Computed values

Formula; Symmetry; System; Functional; Remark; Computed energy gap [eV]; measured
MnZnF4; #2; -; r2SCANh; not the ground state; 3.1; -
GeSe2; #92; shear strain of +4.5% between the [100] and [001] directions; SCAN; -; 1.3; unstrained GeSe2 (P21/c): band gap 2.74 eV (at an unstated temperature)
GaSnTe; #166; -; HSE06; -; 0.0; -
CsTa3O6(SeO3)2; #164; -; B3LYP; -; 4.4; -
Ca8As5Br; I-4; -; HSE06; -; 2.1; -
Sr2TiO3; #71; -; r2SCAN; -; 0.0; -
BaLu2O4; #63; -; r2SCAN+rVV10; -; 3.2; -
ZnTiO3; #62; -; GW (G0W0 from HSE06); -; 4.1; ZnTiO3 (R-3): band gap 3.1 eV
ZrAgAl; P-6m2; (11-20) surface, 6.7 Å film; HSE06; -; 0.0; -
PdPtAg14; #38; -; r2SCAN; -; 0.0; -
C14H14N2S3; #2; -; HSE06; -; 2.9; -
Ba2MnScSe5; #36; -; HSE06; -; 0.0; -
HfAgNiCu; #47; in the unit cell of HfRhNiCu; LDA; -; 0.0; -
ordered W0.5Mo0.5O3; #160; -; HSE06; -; 3.5; -
BiInTeO6; #163; -; r2SCAN; -; 2.6; -
ordered Sr2BO3Br0.5Cl0.5; #156; -; HLE16; -; 5.3; -